Calculated properties

With r²SCAN+rVV10, we obtain for sanmartinite (ZnWO4) a volume of 10.8 Å³/atom. Measurements on it find a volume of 11.07 Å³/atom (293 K, diffraction).